Calculated properties

rev-vdW-DF2 run on SnC2N2Te2 (P-1) finished: E_form = 0.38 eV per atom
GAM run on Zr4N (Cmce) (remark: doubtful: it includes the strain energy of another functional's geometry) finished: E_form = -0.50 eV per atom
r2SCAN+rVV10 run on WOSe (Pmm2) finished: E_form = -1.22 eV per atom
r2SCAN+SOC run on Al3IrCa (I4mm) finished: E_form = -0.57 eV per atom
r2SCAN run on geikielite (TiMgO3) (R-3) finished: E_form = -3.24 eV per atom; vs expt.: formation enthalpy -1570 kJ/mol (298 K, Kubaschewski's thermochemical tables)
r2SCAN+rVV10 run on AlInP2 (P-42c) finished: E_form = -0.54 eV per atom
r2SCAN+U run on CoSbP2O8 (P-1) finished: E_form = -2.05 eV per atom
r2SCAN run on Os5Mo2Th3 (R-3m) finished: E_form = -0.17 eV per atom
r2SCAN run on TcCo (P4/mmm) finished: E_form = 0.16 eV per atom
r2SCAN run on Sr2ZnTaO6 (P21/c) finished: E_form = -2.73 eV per atom
HSE06+D3 run on W2O9S (P21/c) finished: E_form = -1.74 eV per atom
HSE06 run on ZnCd2HgSb4 (Pc) finished: E_form = -0.07 eV per atom
LDA run on RbGeCl3 (Amm2) (remark: doubtful: it includes the strain energy of another functional's geometry) finished: E_form = -1.45 eV per atom
r2SCAN run on BeZnSn2As4 (I-42m) finished: E_form = -0.25 eV per atom
r2SCAN run on LaMg2Si2 (P4/mmm) finished: E_form = -0.53 eV per atom
r2SCAN run on CaAl3Ge (I4mm) finished: E_form = -0.26 eV per atom